Co2In2Ge (No. 164) by r2SCAN meta-GGA (remark: without LO-TO splitting) → ω_max(Γ) 233 cm-1
BaWON2 (No. 33) by r2SCANh (remark: without LO-TO splitting) → ω_max(Γ) 1033 cm-1
HfZr2Pt3Sn3 (No. 38), in the HfZr2Pt3Zn3 lattice by PET-OMAD-S (machine-learned potential) (remark: without LO-TO splitting) → ω_max(Γ) 257 cm-1
K2Fe(SO4)2·2H2O (No. 2) by r2SCAN+U (remark: without LO-TO splitting) → ω_max(Γ) 3629 cm-1
ZnV2O6 (Amm2) by GGA-PBEsol (remark: without LO-TO splitting) → ω_max(Γ) 1063 cm-1; vs expt.: ZnV2O6 (C2/m): highest zone-centre phonon 914 cm⁻¹ (powder, Raman)
nickel stannate (No. 148), uniaxially strained by -0.75% along [11-20] by HSE06 hybrid DFT (remark: without LO-TO splitting) → ω_max(Γ) 651 cm-1
MgCd2ZnS4 (R3m) by HSE06 hybrid DFT (remark: without LO-TO splitting) → ω_max(Γ) 376 cm-1
Co4Au5 (No. 139) by EAM (force field) (remark: doubtful: it relaxed to a cell whose proportions differ from the given one's by over 8%; without LO-TO splitting) → ω_max(Γ) 192 cm-1